TaRuCo (space group P6_3/mmc, hexagonal), at 3 GPa
functional: DFT (r2SCAN)
average DOS within approximately ±0.2 eV of the Fermi level: 0.595 states/eV per atom

MgGeTe2 (space group R-3m, rhombohedral)
functional: r2SCAN+rVV10
bandgap pressure coefficient α_P: -47.6 meV/GPa
calculated ∂E_g/∂(ln V): 2.52 eV
calculated logarithmic volume derivative of the minimum direct bandgap: -0.13 eV
bulk modulus under hydrostatic loading: 53.0 GPa

NbCoSi (space group F-43m, cubic), uniaxial strain ∥ [111]: +3%
functional: DFT (r2SCAN)
lowest Γ-point phonon frequency excluding acoustic modes (imaginary reported as negative): 269.9 cm-1
average κ_L at 300 K: 32.93 W/(m K)
300 K lattice thermal conductivity (LTC) transverse to the c axis: 33.54 W/(m K)
lattice thermal conductivity in the c direction at 300 K: 31.70 W/(m K)
direction-averaged lattice contribution to the thermal conductivity at 300 K with every element isotopically pure: 33.08 W/(m K)

CuC4N2H4Cl2, two-dimensional (2D) nanosheet
functional: PBEsol+DMFT
largest persistent d-electron local moment in the paramagnet: 0.744 Bohr magnetons
largest unscreened (instantaneous) d-shell local moment: 0.881 Bohr magnetons

La2Pd3Ge5 (space group Ibam, orthorhombic)
functional: DFT (r2SCAN)
perceptual lightness L*: 77
colour parameter a*: 1
CIELAB b*: 2
chroma C*: 2

YRuO4 (space group P21/c), (10-1) surface, ending in 2 O over O, from the bulk band edges
functional: hybrid DFT (HSE06)
E_vac − E_VBM: 7.8 eV

Cu2CdSiSe2S2 (space group C2, monoclinic), holes
functional: r2SCAN + SOC
remark: The undoped crystal's own electrons and holes change the coefficient by 10 μV/K or more up to 10¹⁸ per cm³ at 900 K, and the second set's often at heavier doping and lower temperature too. Those values hang on the gap, and on giving electrons and holes the same relaxation time. r2SCAN usually makes a gap too narrow. HSE06 gives these bands a gap of 1.85 eV
S at carrier concentration 1e+18 cm⁻³ and T = 900 K: 718 uV/K
S at carrier concentration 1e+19 cm⁻³ and T = 900 K: 595 uV/K
S at carrier concentration 1e+20 cm⁻³ and T = 900 K: 399 uV/K
S at carrier concentration 1e+21 cm⁻³ and T = 900 K: 211 uV/K

rutile TiO2 (space group P42/mnm), Ag on Ti's site
functional: hybrid DFT (HSE06)
ZPL for capture of a valence-band hole (initial charge state -3): 1.86 eV
reorganization energy for hole capture by the q = -3 defect: 0.78 eV
mean phonon energy E_ph for capture of a hole by the -3 charge state: 76 meV
Huang–Rhys factor (lower bound) for hole capture in the -3 charge state: 10.2
classical activation energy for non-radiative capture of a hole by the defect with charge -3: 0.38 eV
emission maximum assuming radiative hole capture by a center of charge -3: 1.08 eV

LaPtAu (space group Imm2, orthorhombic)
functional: DFT (r2SCAN)
real permittivity ε′ at 633 nm: 4.3
imaginary part of the relative permittivity at 633 nm: 12

C9H6CoN6O2 (space group C2/m, monoclinic)
functional: r2SCAN+rVV10 shifted to the HSE06 gap
n(0): 1.83
high-frequency dielectric constant: 3.36
refractive index at a wavelength of 589 nm: 1.89
birefringence in the long-wavelength limit: 0.200
optical birefringence at 589 nm: 0.231
Abbe number V_d: 19

BaGa2O4 (space group P6322)
functional: DFT (r2SCAN)
O 2p electron count per atom (filled states): 5.1
VBM-referenced center of mass of the occupied O 2p partial DOS: -1.46 eV

Ba12MgIn7 (space group R-3)
functional: DFT (r2SCAN)
total magnetic moment per atom: 0.1 μB per atom

Fm-3m SrS(100) on F-43m ZnTe(100)
functional: r2SCAN+rVV10
work of separation: 0.690 J/m2
minimum atom–atom distance between film and substrate: 2.36 Å
interface dipole potential: -1.72 eV

NiMnF6 (space group R-3, rhombohedral)
functional: the RPA on the spins' coupling (on r2SCAN+U's orbitals)
remark: too small to rank the orders
RPA ferromagnetic stabilization energy: 3 meV per magnetic atom

Ir2CoGa (space group Fm-3m)
functional: DFT (r2SCAN)
ΔE_f: -0.2 eV/atom

La3Rh7Sb4 (space group C2/m, monoclinic)
functional: DFT (r2SCAN)
first-neighbor distance r(Rh–Sb): 2.62 Å
first-neighbor distance r(La–Rh): 2.99 Å
first-neighbor distance r(La–Sb): 3.11 Å

AlGeF5 (space group Immm, orthorhombic)
functional: DFT (r2SCAN)
formation energy relative to the convex hull: 133 meV/atom
cohesive energy: 4.71 eV/atom
ρ_calc: 3.47 g/cm^3

Sb2Ga2Al3As7 (space group R3m)
functional: DFT-LDA
calculated E_g: 0.0 eV

Rb3PdH5 (space group P4/mbm), interstitial Li, in equilibrium with the phases into which the crystal would decompose
functional: r2SCAN with HSE06 band edges
remark: further charges may be stable
formation energy with the Fermi level at midgap: 0.15 eV

Ca3FeRhO6 (space group R-3c)
functional: r2SCAN+U
stiffness coefficient c11: 221 GPa
stiffness coefficient c12: 94.4 GPa
stiffness coefficient c13: 80.0 GPa
stiffness coefficient c33: 279 GPa
stiffness coefficient c44: 65.1 GPa
stiffness coefficient c14: 14.7 GPa

HgZn(AsO4)(OH) (space group Pnma, orthorhombic)
functional: r2SCAN shifted to the HSE06 gap
n(0): 1.90
high-frequency dielectric constant: 3.60
refractive index at a wavelength of 589 nm: 1.94
birefringence in the long-wavelength limit: 0.095
optical birefringence at 589 nm: 0.103
Abbe number V_d: 33

pyrophanite (manganese titanate) (space group R-3, rhombohedral)
functional: hybrid DFT (HSE06)
ω_max(Γ) in HSE06 without LO-TO splitting: 699 cm-1
integrated molar absorption coefficient of the strongest IR line at the HSE06 level: 1848 km/mol per formula unit
HSE06 total integrated infrared absorption intensity per unit volume: 111.57 km/mol per Å³
strongest IR line intensity normalized to the sum of all IR intensities, calculated with HSE06: 31 %
HSE06 frequency of the most intense IR mode: 284 cm-1
measured: highest zone-centre phonon 684 cm⁻¹ (ilmenite, ceramic, 300 K, Raman spectroscopy)

Sr2Cu2GaAlO7 (space group Ima2)
functional: r2SCAN+U
strontium electric field gradient (V_zz): -7.91 ×10²¹ V/m²
η_Q(Sr): 0.62
magnitude of the Sr quadrupole coupling constant: 58.3 MHz
frequency of the uppermost Sr NQR line: 9.41 MHz
copper electric field gradient (V_zz): -8.85 ×10²¹ V/m²
η_Q(Cu): 0.06

La2AgInS5 (space group Cmc21)
functional: DFT (r2SCAN)
Ag 4d electron count per atom (filled states): 9.9
VBM-referenced center of mass of the occupied Ag 4d partial DOS: -3.17 eV
La 5d electron count per atom (filled states): 1.7
La 4f electron count per atom (filled states): 0.2
VBM-referenced center of mass of the occupied La 4f partial DOS: -1.61 eV
In 5s electron count per atom (filled states): 0.9